Ir8 V1 (space group I4/mmm)
functional: DFT (r2SCAN)
energy above the convex hull: 21 meV atom⁻¹
atomization energy per atom: 7.08 eV atom⁻¹
D(EF): 0.78 per eV per atom
bare linear specific-heat coefficient γb: 16.65 mJ/(mol K²)
ρ: 20.88 g/cc
formation energy with SOC: -0.228 eV atom⁻¹

Sb3 Te1 (space group Pmm2)
functional: r²SCAN+rVV10
energy above the convex hull: 86 meV atom⁻¹
atomization energy per atom: 2.69 eV atom⁻¹
D(EF): 0.51 per eV per atom
bare linear specific-heat coefficient γb: 4.84 mJ/(mol K²)
ρ: 6.74 g/cc
formation energy with SOC: 0.033 eV atom⁻¹

L12 Mn3Ge (space group Pm-3m)
functional: DFT (r2SCAN)
energy above the convex hull: 21 meV atom⁻¹
D(EF): 0.54 per eV per atom
bare linear specific-heat coefficient γb: 5.08 mJ/(mol K²)
ρ: 7.13 g/cc
expt.: Mn3Ge (phase not stated): Sommerfeld coefficient = 22.48 mJ/(mol K²) (single crystal, fit over 2-15 K, low-temperature specific heat)

Ba2 Cu2 Fe1 O6 (space group R-3m)
functional: r²SCAN+U
energy above the convex hull: 145 meV atom⁻¹
D(EF): 0.35 per eV per atom
bare linear specific-heat coefficient γb: 9.1 mJ/(mol K²)
ρ: 5.93 g/cc

ScRhSb (space group Pnma)
functional: DFT (r2SCAN)
energy above the convex hull: 61 meV atom⁻¹
atomization energy per atom: 4.99 eV atom⁻¹
D(EF): 0.43 per eV per atom
bare linear specific-heat coefficient γb: 3.03 mJ/(mol K²)
ρ: 7.77 g/cc
formation energy with SOC: -0.985 eV atom⁻¹

Ge4 Ir1 La2 Ru1 (space group Amm2)
functional: DFT (r2SCAN)
energy above the convex hull: 38 meV atom⁻¹
atomization energy per atom: 5.39 eV atom⁻¹
D(EF): 0.55 per eV per atom
bare linear specific-heat coefficient γb: 10.32 mJ/(mol K²)
ρ: 8.58 g/cc
formation energy with SOC: -0.787 eV atom⁻¹

C4 O3 Ti8 (space group C2/m)
functional: DFT (r2SCAN)
energy above the convex hull: 39 meV atom⁻¹
atomization energy per atom: 6.81 eV atom⁻¹
D(EF): 0.42 per eV per atom
bare linear specific-heat coefficient γb: 14.8 mJ/(mol K²)
ρ: 5.03 g/cc

Mg6Ir3Zn (space group C2/m)
functional: DFT (r2SCAN)
energy above the convex hull: 84 meV atom⁻¹
atomization energy per atom: 3.61 eV atom⁻¹
D(EF): 0.43 per eV per atom
bare linear specific-heat coefficient γb: 10.2 mJ/(mol K²)
ρ: 7.47 g/cc
formation energy with SOC: -0.297 eV atom⁻¹

Al10 Mg7 (space group R-3m)
functional: DFT (r2SCAN)
energy above the convex hull: 85 meV atom⁻¹
atomization energy per atom: 2.75 eV atom⁻¹
D(EF): 0.36 per eV per atom
bare linear specific-heat coefficient γb: 14.6 mJ/(mol K²)
ρ: 2.13 g/cc

Ca3 Cu6 Ga2 (space group Im-3m)
functional: DFT (r2SCAN)
energy above the convex hull: 54 meV atom⁻¹
atomization energy per atom: 3.42 eV atom⁻¹
D(EF): 0.57 per eV per atom
bare linear specific-heat coefficient γb: 14.9 mJ/(mol K²)
ρ: 5.53 g/cc

Sr2AgAl4Si3 (space group P-4m2)
functional: DFT (r2SCAN)
energy above the convex hull: 101 meV atom⁻¹
atomization energy per atom: 3.75 eV atom⁻¹
D(EF): 0.31 per eV per atom
bare linear specific-heat coefficient γb: 7.4 mJ/(mol K²)
ρ: 3.80 g/cc

Ga1 Nb5 P2 (space group I4/mcm)
functional: DFT (r2SCAN)
energy above the convex hull: 0.0 meV atom⁻¹
atomization energy per atom: 6.03 eV atom⁻¹
D(EF): 0.49 per eV per atom
bare linear specific-heat coefficient γb: 9.36 mJ/(mol K²)
ρ: 7.75 g/cc

Fe1 In8 La2 (space group P4/mmm)
functional: DFT (r2SCAN)
energy above the convex hull: 30 meV atom⁻¹
atomization energy per atom: 3.29 eV atom⁻¹
D(EF): 0.34 per eV per atom
bare linear specific-heat coefficient γb: 8.8 mJ/(mol K²)
ρ: 7.45 g/cc

Ge5 La2 Rh3 (space group Ibam)
functional: DFT (r2SCAN)
energy above the convex hull: 0.0 meV atom⁻¹
atomization energy per atom: 5.25 eV atom⁻¹
D(EF): 0.46 per eV per atom
bare linear specific-heat coefficient γb: 10.8 mJ/(mol K²)
ρ: 8.36 g/cc
expt.: Sommerfeld coefficient = 20 mJ/(mol K²) (roughly, by relaxation calorimetry, on a polycrystal)

Ag5 Ca1 Mg7 (space group Imm2)
functional: DFT (r2SCAN)
energy above the convex hull: 30 meV atom⁻¹
atomization energy per atom: 2.36 eV atom⁻¹
D(EF): 0.37 per eV per atom
bare linear specific-heat coefficient γb: 11.2 mJ/(mol K²)
ρ: 4.66 g/cc

Sc6CoP2 (space group P-62m)
functional: DFT (r2SCAN)
energy above the convex hull: 37 meV atom⁻¹
atomization energy per atom: 4.78 eV atom⁻¹
D(EF): 0.51 per eV per atom
bare linear specific-heat coefficient γb: 10.89 mJ/(mol K²)
ρ: 3.83 g/cc

Ga5 In1 Ni2 (space group Immm)
functional: DFT (r2SCAN)
energy above the convex hull: 112 meV atom⁻¹
atomization energy per atom: 3.41 eV atom⁻¹
D(EF): 0.32 per eV per atom
bare linear specific-heat coefficient γb: 6.00 mJ/(mol K²)
ρ: 7.67 g/cc

Ga2 La1 Y1 Zn2 (space group P-3m1)
functional: DFT (r2SCAN)
energy above the convex hull: 7 meV atom⁻¹
atomization energy per atom: 3.42 eV atom⁻¹
D(EF): 0.45 per eV per atom
bare linear specific-heat coefficient γb: 6.30 mJ/(mol K²)
ρ: 6.36 g/cc

Fe2 Rh3 Sr1 (space group P6/mmm)
functional: DFT (r2SCAN)
energy above the convex hull: 92 meV atom⁻¹
atomization energy per atom: 4.72 eV atom⁻¹
D(EF): 0.61 per eV per atom
bare linear specific-heat coefficient γb: 8.70 mJ/(mol K²)
ρ: 8.15 g/cc

Co1 Fe1 Rb2 Se4 (space group Fddd)
functional: r²SCAN+rVV10
energy above the convex hull: 19 meV atom⁻¹
atomization energy per atom: 3.62 eV atom⁻¹
D(EF): 0.48 per eV per atom
bare linear specific-heat coefficient γb: 8.96 mJ/(mol K²)
ρ: 4.41 g/cc

La2Zn4GaGe3 (space group P-4m2)
functional: DFT (r2SCAN)
energy above the convex hull: 15 meV atom⁻¹
atomization energy per atom: 3.37 eV atom⁻¹
D(EF): 0.18 per eV per atom
bare linear specific-heat coefficient γb: 4.2 mJ/(mol K²)
ρ: 6.98 g/cc

Fe2 Ni1 V1 (space group R-3m)
functional: DFT (r2SCAN)
energy above the convex hull: 117 meV atom⁻¹
atomization energy per atom: 4.70 eV atom⁻¹
D(EF): 0.59 per eV per atom
bare linear specific-heat coefficient γb: 5.56 mJ/(mol K²)
ρ: 7.83 g/cc

Au3 Ba2 Ga1 In4 (space group P-4m2)
functional: DFT (r2SCAN)
energy above the convex hull: 25 meV atom⁻¹
atomization energy per atom: 3.29 eV atom⁻¹
D(EF): 0.52 per eV per atom
bare linear specific-heat coefficient γb: 12.2 mJ/(mol K²)
ρ: 8.79 g/cc
formation energy with SOC: -0.624 eV atom⁻¹

Ge4 Hf5 (space group Pnma)
functional: DFT (r2SCAN)
energy above the convex hull: 0.0 meV atom⁻¹
atomization energy per atom: 6.02 eV atom⁻¹
D(EF): 0.36 per eV per atom
bare linear specific-heat coefficient γb: 7.65 mJ/(mol K²)
ρ: 11.74 g/cc
formation energy with SOC: -0.765 eV atom⁻¹

ThRu2Si2 (space group I4/mmm)
functional: DFT (r2SCAN)
energy above the convex hull: 0.0 meV atom⁻¹
atomization energy per atom: 6.57 eV atom⁻¹
D(EF): 0.45 per eV per atom
bare linear specific-heat coefficient γb: 5.30 mJ/(mol K²)
ρ: 9.44 g/cc
formation energy with SOC: -0.997 eV atom⁻¹

In2 La1 Y9 (space group P4/mmm)
functional: DFT (r2SCAN)
energy above the convex hull: 70 meV atom⁻¹
atomization energy per atom: 4.00 eV atom⁻¹
D(EF): 0.78 per eV per atom
bare linear specific-heat coefficient γb: 22.2 mJ/(mol K²)
ρ: 5.24 g/cc

Ge1 Se4 Ta1 (space group C2/m)
functional: r²SCAN+rVV10
energy above the convex hull: 58 meV atom⁻¹
atomization energy per atom: 4.43 eV atom⁻¹
D(EF): 0.34 per eV per atom
bare linear specific-heat coefficient γb: 4.74 mJ/(mol K²)
ρ: 6.73 g/cc
formation energy with SOC: -0.562 eV atom⁻¹

Hf1 P1 Sb1 Zr1 (space group P6_3mc)
functional: DFT (r2SCAN)
energy above the convex hull: 0.0 meV atom⁻¹
atomization energy per atom: 5.69 eV atom⁻¹
D(EF): 0.23 per eV per atom
bare linear specific-heat coefficient γb: 2.16 mJ/(mol K²)
ρ: 8.38 g/cc
formation energy with SOC: -1.200 eV atom⁻¹

CoAuSe4 (space group P2/m)
functional: DFT (r2SCAN)
energy above the convex hull: 0.0 meV atom⁻¹
atomization energy per atom: 3.27 eV atom⁻¹
D(EF): 0.06 per eV per atom
bare linear specific-heat coefficient γb: 0.84 mJ/(mol K²)
ρ: 7.56 g/cc
formation energy with SOC: -0.226 eV atom⁻¹

Fe3 La2 O9 Sr1 (space group P2_1/c)
functional: r²SCAN+U
energy above the convex hull: 7 meV atom⁻¹
D(EF): 0.11 per eV per atom
bare linear specific-heat coefficient γb: 3.8 mJ/(mol K²)
ρ: 6.28 g/cc

ScCu2Au (space group I4/mmm)
functional: DFT (r2SCAN)
energy above the convex hull: 85 meV atom⁻¹
atomization energy per atom: 4.19 eV atom⁻¹
D(EF): 0.36 per eV per atom
bare linear specific-heat coefficient γb: 3.44 mJ/(mol K²)
ρ: 10.14 g/cc
formation energy with SOC: -0.396 eV atom⁻¹

Y6CoCu5 (space group Immm)
functional: DFT (r2SCAN)
energy above the convex hull: 29 meV atom⁻¹
atomization energy per atom: 4.27 eV atom⁻¹
D(EF): 0.58 per eV per atom
bare linear specific-heat coefficient γb: 16.4 mJ/(mol K²)
ρ: 6.11 g/cc